First-principles data

high-temperature BaGeO₃, valence-band holes by HSE06+SOC (remark: The holes are so heavy that they may hop rather than move in bands, which the calculation assumes) => S (300 K, doping 1e+18 cm⁻³) 790 μV K⁻¹, S (300 K, doping 1e+19 cm⁻³) 592 μV K⁻¹, S (300 K, doping 1e+20 cm⁻³) 395 μV K⁻¹, S (300 K, doping 1e+21 cm⁻³) 203 μV K⁻¹
Pd₃S [No. 63] by LDA => electronic DOS in a window of about ±0.4 eV centered on the Fermi energy 0.568 states/eV per atom
RaZr(PO₄)₂ [No. 12] by r²SCAN shifted to the HSE06 gap => n (E ∥ b, λ = 589 nm) 1.67, RI at 589 nm (vibration direction 38° from a) 1.68, refractive index n for 589 nm light polarised at 41° to the c axis 1.71
ZrNbRu2 [P4/mmm] by r2SCAN => average Bader volume per Zr atom 12.9 Å3, average Bader volume per Nb atom 13.5 Å3, average Bader volume per Ru atom 19.8 Å3
BaTeSe [No. 44] by HSE06+SOC => undoped Seebeck coefficient α at 300 K (scattering rate ∝ DOS) -5 μV K⁻¹, undoped Seebeck coefficient α at 600 K (scattering rate ∝ DOS) -22 μV K⁻¹, undoped Seebeck coefficient α at 900 K (scattering rate ∝ DOS) -40 μV K⁻¹
CaAu10Al2 [Fmmm] by r2SCAN => bare intraband plasma frequency ħω_p 5.02 eV, minimum Drude plasma frequency over polarization directions 4.66 eV, localised surface plasmon Q factor (−ε1/ε2) for 633 nm light 0.97, solar energy absorption of an opaque layer 26 %, visible light transmittance of a 10 nm film 28 %, width of the hyperbolic region 0.00 eV
BaSr2AlO4F [I4/mcm], Ni on Al's site, in the growth that favours it most by r²SCAN with HSE06 band edges => formation energy at the VBM for charge state 0 0.07 eV, formation energy at the VBM for charge state -1 2.77 eV, formation energy at the VBM for charge state -2 7.29 eV, formation energy at the VBM for charge state -3 12.84 eV
Sr₁₀Pd [No. 12] by r2SCAN => DOS(EF) 0.58 per eV per atom
In₅AlP₄Sb₂ [No. 156], -1.5% [1-100] uniaxial strain by GAM => lowest optical-branch frequency at the BZ center (negative for an imaginary mode) 26.58 cm⁻¹
Cs₂U₂O₇ [No. 12] by GW (G₀W₀@r²SCAN) => quasiparticle residue at the top of the valence band 0.73, Z(CBM) 0.70
K₂Gd₄Cu₄S₉ [No. 12] by r2SCAN => ΔE_hull 7 meV/atom, atomisation energy per atom 4.78 eV/atom, density ρ 5.04 g/cm3
NiAg₅ [No. 65], (001) biaxial strain, ε = +1.5% by PBEsol => lowest optical-branch frequency at the BZ center (negative for an imaginary mode) 89.98 cm⁻¹
Ca6SiBi2 [P-62m] by r²SCAN+rVV10 => formation enthalpy -0.75 eV/atom
K₃Bi₂ScTe₆ [No. 12] by r²SCAN+rVV10 => magnitude of e²qQ/h at the Sc site 1.81 MHz, highest-frequency Sc NQR line 0.377 MHz
Nb2NiAs [P21/m] by r2SCAN => second-order elastic constant C11 330 GPa, second-order elastic constant C12 152 GPa, second-order elastic constant C13 149 GPa, second-order elastic constant C22 338 GPa, second-order elastic constant C23 150 GPa, second-order elastic constant C33 291 GPa
PdPtSn₂ [No. 11] by r2SCAN => width of the hyperbolic region 0.00 eV, avg. Im ε_inter for λ from 800 to 2500 nm 43
CaSn₂ [No. 166] by MGGAC => electronic DOS in a window of about ±0.4 eV centered on the Fermi energy 0.209 states/eV per atom
ScHfTi₂O₄ [No. 10] by SevenNet-l3i5 (machine-learned potential) => lowest optical-branch frequency at the BZ center (negative for an imaginary mode) -62.84 cm⁻¹
Hg₂MgSTe₂ [No. 8] by PBEsol => lowest optical-branch frequency at the BZ center (negative for an imaginary mode) 23.17 cm⁻¹
stibnite Sb2S3 [Pnma] by r²SCAN+rVV10 => net magnetization 0.00 Bohr magnetons per atom
CrP2O7 [P21] by HSE06 => high-frequency dielectric constant 3.63, index of refraction 1.90, double refraction 0.252, R (below Eg) 0.097, αe 13.8 Å³ per formula unit
Ag₂ScTi₂S₆ [No. 162] by r2SCAN => Néel temperature 76 K, mean-field critical temperature 124 K, Curie–Weiss temperature 109 K, width of the magnon spectrum 295 meV
Fe₅Si₃ [No. 65], NSP calculation by r2SCAN => V/N 10.2 Å³/atom [lab value: Fe5Si3 (P63/mcm): volume = 11.58 Å³/atom (diffraction)]
SiGe [No. 146] by LDA => calculated energy gap between occupied and unoccupied states 0.000 eV
LaAgSn₂ [No. 63], 119Sn Mössbauer spectrum by r2SCAN => mean IS (vs. CaSnO₃ or SnO₂) 1.91 mm/s
VRhPt₄ [No. 36] by r2SCAN => n(V 3d) per atom summed over filled states 3.7, normalized first moment of the occupied V 3d projected density of states about EF -2.46 eV, n(Rh 4d) per atom summed over filled states 8.2, normalized first moment of the occupied Rh 4d projected density of states about EF -2.92 eV, n(Pt 5d) per atom summed over filled states 8.9, normalized first moment of the occupied Pt 5d projected density of states about EF -3.80 eV
Cs₂Zn₂PuTe₄ [No. 12] by r²SCAN+rVV10 => net magnetization 0.62 Bohr magnetons per atom
Sc₂PO [No. 166] by r2SCAN => bare intraband plasma frequency ħω_p 4.73 eV, minimum Drude plasma frequency over polarization directions 4.40 eV, first (lowest) plasmon energy 16.38 eV, interband threshold energy Eib 0.50 eV, solar energy absorption of an opaque layer 53 %, visible light transmittance of a 10 nm film 53 %
LuRh₄B₄ [No. 142] by r2SCAN => ratio of absorption cross-section to particle volume for a small sphere suspended in water at wavelengths of 400 to 700 nm 14 μm²/μm³, ratio of absorption cross-section to particle volume for a small sphere suspended in water at wavelengths of 700 to 1350 nm 5.6 μm²/μm³
titanium disulfide (0001)/AlInP₂(100) [zincblende (110)] by r²SCAN+rVV10 => ideal work of separation (W_sep) 0.32 J/m^2, shortest film–substrate distance 2.14 Å, interface dipole (ID) 1.22 eV
Zr₆Ru₅Ir [No. 71] by r2SCAN => real part of the dielectric constant at a wavelength of 633 nm 2.1, imaginary part of the dielectric function at 633 nm 20
KNaAg₂C₄N₄ [No. 10] by PET-OMAD-S (machine-learned potential) => formation enthalpy 0.08 eV/atom